Reported measurements

Task: give the experimental result for Ru2Zr (MgZn2 type (C14), P63/mmc, 12 atoms per cell).
Answer: unit-cell volume 193.5 Å³, or 16.12 Å³ per atom

Q: What unit-cell volume has been measured for ThPtSi (I41md, Z = 4, polycrystal)?
A: 251.6 Å³, or 20.97 Å³ per atom.

Task: give the experimental result for Ru (hcp, P63/mmc, 2 atoms per cell).
Answer: unit-cell volume 27.11 Å³, or 13.56 Å³ per atom

Q: What unit-cell volume has been measured for CoNiSn (P63/mmc, 6 atoms per cell, diffraction)?
A: 76.56 Å³, or 12.76 Å³ per atom.

Task: give the experimental result for LaOCuS (P4/nmm, Z = 2, X-ray diffraction).
Answer: unit-cell volume 136.4 Å³, or 17.05 Å³ per atom

Q: What unit-cell volume has been measured for BaAg2SnSe4 (I222, 16 atoms per cell, 298 K, diffraction)?
A: 444.9 Å³, or 27.81 Å³ per atom.

Task: give the experimental result for Hf (hcp (A3), P63/mmc, 2 atoms per cell).
Answer: unit-cell volume 44.63 Å³, or 22.31 Å³ per atom

Q: What unit-cell volume has been measured for Ba2H3NO6 (P-62m, 12 atoms per cell, 150 K, diffraction)?
A: 157.1 Å³, or 13.09 Å³ per atom.